First-principles data

rubidium tungsten telluride (Rb3WTe4) (space group Cmcm, orthorhombic) / r²SCAN+rVV10 / density 4.68 g/cm³ / energy above competing phases 155 meV/atom / cohesive energy 3.27 eV/atom / states at Fermi level 0.51 per eV per atom
Cr2NiSe2S2 (space group C2/m, monoclinic) / DFT (r2SCAN) / density 4.98 g/cm³ / energy above competing phases 52 meV/atom / cohesive energy 3.97 eV/atom
δ-Al3Pd2 / DFT (r2SCAN) / share of sunlight that a flat surface absorbs 43 % / plasmonic quality −ε1/ε2 at 633 nm 0.06 / reflectance at 633 nm 54 % / transmittance of daylight through a film 10 nm thick 32 %
indium gallium aluminum nitride (In2GaAlN4) (space group P-42m, tetragonal) / PET-OMAD-S (machine-learned potential) / bulk modulus 158 GPa
zinc nickel cobalt oxide (ZnNiCo3O8) (space group R3m, rhombohedral) / r²SCAN+U / computed band gap 1.09 eV
CsIrO4 (space group I41/amd) / DFT (r2SCAN) / volume 20.7 Å³/atom
cesium nickel fluoride (CsNi2F6) (space group Fd-3m, cubic) / r²SCAN+U / density 4.62 g/cm³ / states at Fermi level 0.159 per eV per atom
Ca2SiS4 (space group Ama2, orthorhombic) / DFT (r2SCAN) / energy of formation -1.73 eV/atom
face-centered cubic Ba / DFT-PBEsol (remark: doubtful) / mean linear thermal expansion coefficient at 300 K 16.68 10⁻⁶/K / mean Grüneisen parameter at 300 K 0.567; vs measured: Ba (Im-3m): linear thermal expansion coefficient 18 10⁻⁶/K (350 K); Ba (bcc, Im-3m): Grüneisen parameter 0.86
sodium molybdenum sulfide (NaMo3S3) (space group P6_3/m, hexagonal) / r²SCAN+rVV10 / energy of formation -0.85 eV/atom
cubic ScN, +2.25% equibiaxial strain in (001) / SevenNet-l3i5 (machine-learned potential) / energy relative to the unstrained cell 13.80 meV/atom / mean in-plane stress, positive in tension 8.082 GPa
GaAlBa2Si2H2 (space group Cm, monoclinic) / DFT-PBEsol / density 4.439 g/cm³ / lattice constant a 12.56 Å / lattice constant b 4.276 Å / lattice constant c 7.404 Å / β of the conventional cell 126.1 ° / mean distance from Al to its nearest neighbour 1.742 Å
potassium silver zinc fluoride (K2AgZnF6) (space group P4/mmm, tetragonal) / DFT (r2SCAN) / density 4.09 g/cm³ / energy above competing phases 17 meV/atom / cohesive energy 3.55 eV/atom / states at Fermi level 0.09 per eV per atom
spinel CdY2Te4 / r²SCAN+rVV10 / density 5.41 g/cm³ / energy above competing phases 20 meV/atom / cohesive energy 4.19 eV/atom
intermetallic LiCaAl4 (space group R-3m, rhombohedral) / PBEsol with the coupling to phonons / Sommerfeld coefficient γ 10.67 mJ/(mol K²)
intermetallic CuInAl (space group Amm2, orthorhombic), +1.5% strain along [100], no Poisson relaxation / CHGNet 0.3.0 (machine-learned potential) (remark: doubtful: it relaxed to a cell whose proportions differ from the given one's by over 8%) / energy relative to the unstrained cell 0.968 meV/atom / uniaxial stress, positive in tension 1.134 GPa
barium chromium ruthenium hydride (BaCrRuH6) (space group P4_2/mmc, tetragonal) / DFT (r2SCAN) / density 4.04 g/cm³ / cohesive energy 3.15 eV/atom
diamond (C), uniaxial [001] strain of +0.8% / PET-OMAD-S (machine-learned potential) / energy relative to the unstrained cell 1.092 meV/atom / uniaxial stress, positive in tension 7.563 GPa
CaIn2Sn (space group P4/mmm) / DFT-PBEsol / net moment 0.00 μB/atom
cubic ZrN, under +2.25% shear between [110] and [001] / DFT (r2SCAN) / density of states within about 0.2 eV of the Fermi level 0.324 states/eV per atom / mean Fermi velocity 10.28 10⁵ m/s / Drude plasma energy (mean over directions) 8.827 eV / resistivity times mean free path, ρλ (mean over directions) 6.780 10⁻¹⁶ Ω m² / energy relative to the unstrained cell 2.614 meV/atom / shear stress 2.984 GPa; vs measured: ZrN (Fm-3m): plasma energy 8.07 eV (at room temperature, by spectroscopic ellipsometry, on an epitaxial film)
sodium copper fluoride (Na2CuF4) (space group P2_1/c, monoclinic) / a test of r²SCAN's magnetic order (no splitting calculated) / mean altermagnetic splitting in HSE06 0.000 eV
Li2CaO4 (space group Pnnm, orthorhombic) / DFT (r2SCAN) / volume 11.2 Å³/atom
WK3OHS4 (space group Pmn2_1, orthorhombic) / hybrid DFT (HSE06) / computed least direct gap 3.27 eV
lithium lutetium chloride (Li2LuCl5) (space group I4/m, tetragonal), (100) surface, thickness t = 12.1 Å / PET-MAD-S 1.6 (machine-learned potential) / surface energy 0.44 J/m2